Simulation summary

With PET-OMAD-S (machine-learned potential), we obtain for B1 PbSe (at 4 GPa) an isotropic aggregate V_P of 3.312 km/s, a polycrystalline transverse sound velocity of 1.645 km/s and a Debye temperature from elastic constants of 184.5 K. As measured, PbSe (Fm-3m) at ambient pressure has a transverse speed of sound of 1750 m/s (300 K, ultrasonic pulse-echo). As measured, PbSe (NaCl type, Fm-3m) at ambient pressure has a longitudinal speed of sound of 3220 m/s. As measured, PbSe (rock salt, Fm-3m) at ambient pressure has a Debye temperature of 153 K (ceramic, calorimetric, low-temperature heat capacity). With DFT (r2SCAN), we obtain for CsB6 (No. 221) a formation enthalpy of 0.13 eV/atom.